First-principles data

According to an estimate of Eu²⁺'s light (r2SCAN+U ΔSCF and a learned potential's force constants), K2SiF6 in R-3m has an estimated Eu²⁺ Stokes shift of 0.24 eV and an est. emission FWHM (Eu²⁺, 300 K) of 190 meV.
According to PBEsol+DMFT at 600 K with a fixed double counting, hexagonal MnRhP in P-62m has a spectral weight on magnetic ions normalised to the total at the poorer edge of the DMFT energy gap, assigned 0 if there is no gap or a broad band sets it of 0.0 % and a mean persistent Mn moment (DMFT) of 3.3 μ_B.
According to RPBE, Ag substituting for Sn in SnGe2O6 in C2 (1 in 4) has a total spin magnetic moment of the cell of 1 μ_B and a maximum site-projected spin moment of 0.267 μ_B.
According to HSE06@PBE, monoclinic LaTaO<sub>4</sub> in P2/c has a calculated VBM–CBM gap of 5.87 eV.
At the r2SCAN+rVV10 level, orthorhombic MoOClF in Immm shows a density of 4.13 g/cm^3, a decomposition energy (negative if stable) of 88 meV per atom, a cohesive energy of 4.71 eV atom⁻¹ and a total density of states (TDOS) at E<sub>F</sub> of 0.29 per eV per atom.
At the DFT-r2SCAN level, hexagonal Co<sub>3</sub>Ru in P6<sub>3</sub>/mmc shows a ΔE<sub>f</sub> of 0.17 eV atom⁻¹.
In the lab, RhAl (Pm-3m) shows a melting point of 2333 K (phase-diagram study by thermal analysis). At the DFT-PBEsol level, B2 RhAl shows an electronic DOS in a window of about ±0.2 eV centered on the Fermi energy of 0.266 states/eV per atom, a mean magnitude of the group velocity on the Fermi surface of 5.736 10⁵ m/s and a temperature of fusion (T<sub>fus</sub>) of 2638 K.
At the DFT-r2SCAN level, cubic Ca<sub>2</sub>IrH<sub>6</sub> in Fm-3m shows a density of 4.89 g/cm^3, a decomposition energy (negative if stable) of 17 meV per atom, a cohesive energy of 3.48 eV atom⁻¹ and a total density of states (TDOS) at E<sub>F</sub> of 0.15 per eV per atom.
At the DFT-PBEsol level, wolframite-type ScTaO<sub>4</sub> shows an arithmetic mean of the Voigt and Reuss shear moduli of 74.42 GPa, a Hill-averaged Young's modulus of 196.7 GPa, a Poisson's ratio ν<sub>H</sub> in the Hill approximation of 0.322, a longitudinal sound speed in the polycrystalline material of 6.396 km s⁻¹ and a v<sub>t</sub> (polycrystal) of 3.280 km s⁻¹.
At the DFT-r2SCAN level, tetragonal ordered Ge<sub>0.75</sub>Si<sub>0.25</sub> in P-4m2 ((001) in-plane biaxial strain of +1.5%) shows a volume of 22.5 Å³/atom.
At the DFT (LDA) level, tetragonal TaTiC<sub>2</sub> in P4/mmm shows an elastic tensor component C<sub>13</sub> of 119.9 GPa, an elastic tensor component C<sub>33</sub> of 741.5 GPa, an elastic tensor component C<sub>44</sub> of 204.1 GPa, a Poisson's ratio ν<sub>H</sub> in the Hill approximation of 0.204, a longitudinal sound speed in the polycrystalline material of 7.933 km s⁻¹ and a v<sub>t</sub> (polycrystal) of 4.837 km s⁻¹.
At the DFT (LDA) level, monoclinic WReTe<sub>2</sub> in Pm shows a ΔE<sub>f</sub> of -0.02 eV atom⁻¹.
At the DFT-r2SCAN level, tetragonal Ho<sub>2</sub>NiSb<sub>2</sub> in P-4m2 shows a density of 8.65 g/cm^3, a decomposition energy (negative if stable) of 28 meV per atom and a total density of states (TDOS) at E<sub>F</sub> of 0.15 per eV per atom.
At the DFT-r2SCAN level, rhombohedral Na<sub>2</sub>BiSbO<sub>6</sub> in R3 shows a volume of 13.6 Å³/atom.
According to r2SCAN+U, monoclinic MnB<sub>2</sub>O<sub>4</sub> in C2 has a maximum local magnetic moment of 4.26 μ_B and a J<sub>s</sub> of 0.00 T.
According to PET-OMat-S (machine-learned potential), trigonal ordered Ge<sub>0.25</sub>Si<sub>0.75</sub> in P3m1 (+1.6% (0001) biaxial strain, out-of-plane dimension fixed) has an E<sub>strained</sub> − E<sub>unstrained</sub> of 6.513 meV per atom and a ⟨σ<sub>∥</sub>⟩ (tension positive) of 3.029 GPa.
According to DFT-PBEsol, trigonal ordered Ga<sub>0.5</sub>Al<sub>0.5</sub>N in P3m1 ((0001) in-plane biaxial strain of +2.4%) has an orientationally averaged effective hole mass (harmonic average) of 0.649 m₀, an arithmetic mean of the Voigt and Reuss shear moduli of 109.2 GPa, a Hill-averaged Young's modulus of 269.1 GPa, an elastic tensor component C<sub>11</sub> of 320.7 GPa and an elastic tensor component C<sub>12</sub> of 98.20 GPa.
According to DFT-r2SCAN, Na2Au in I4/mcm has a magnetization M of 0.00 Bohr magnetons per atom.
According to r2SCANh, tetragonal Bi<sub>2</sub>CoFeO<sub>6</sub> in P4mm has a magnetization M of 0.10 Bohr magnetons per atom.
At the r2SCAN+rVV10 level, trigonal La<sub>2</sub>GeI<sub>2</sub> in P-3m1 (remark: without LO-TO splitting) shows a top zone-centre optical mode of 181 cm^-1.
According to DFT-HSE06, trigonal MoSbSe<sub>2</sub> in P3m1 has a calculated VBM–CBM gap of 1.64 eV.
Experimentally, unstrained PbTiO3 (P4mm) has a volume of 12.63 Å³/atom (diffraction). At the PET-MAD-S 1.6 (machine-learned potential) level, tetragonal PbTiO<sub>3</sub> ((001) in-plane biaxial strain of -2.4%) shows a volume of 13.4 Å³/atom.
According to r2SCAN+rVV10, orthorhombic TlMgIBr<sub>2</sub> in Pnma has a volume of 30.3 Å³/atom.
According to r2SCAN+rVV10, PdSn17Se36 in P-3m1 has a magnetization M of 0.00 Bohr magnetons per atom.
Measurements on K5CuAs2 (P63/mmc) find a volume of 29.38 Å³/atom (diffraction). According to r2SCAN+rVV10, K5CuAs2 in P63/mmc has a volume of 32.6 Å³/atom.
According to PET-MAD-S 1.6 (machine-learned potential), tetragonal AgPN<sub>2</sub> in I-42d has a lowest zone-center optical phonon frequency (negative if imaginary) of 85.37 cm^-1.
At the r2SCAN+rVV10 level, rhombohedral PbBi<sub>2</sub>Po<sub>4</sub> in R-3m shows a magnetization M of 0.00 Bohr magnetons per atom.
At the r2SCAN+rVV10 level, rhombohedral NaGeBr<sub>3</sub> in R3c shows a density of 3.76 g/cm^3 and a cohesive energy of 2.97 eV atom⁻¹.
At the DFT-PBEsol level, L21-Ni<sub>2</sub>TiAl shows a PBEsol temperature derivative of pressure at constant volume and 300 K of 5.88 MPa/K.
In experiments on RbNa2BO3 (Pmmn), the volume is 13.81 Å³/atom (diffraction). According to DFT-r2SCAN, orthorhombic RbNa<sub>2</sub>BO<sub>3</sub> in Pmmn has a volume of 13.6 Å³/atom.
At the PBEsol+DMFT at 600 K with a fixed double counting level, tetragonal Cr<sub>4</sub>MnGaSi<sub>2</sub> in I4/mcm (double counting: fixed, kelvin: 600) shows a spectral weight on magnetic ions normalised to the total at the poorer edge of the DMFT energy gap, assigned 0 if there is no gap or a broad band sets it of 0.0 %.
At the r2SCAN+rVV10 level, triclinic Cu<sub>3</sub>SiBS<sub>5</sub> in P1 shows a calculated VBM–CBM gap of 1.80 eV.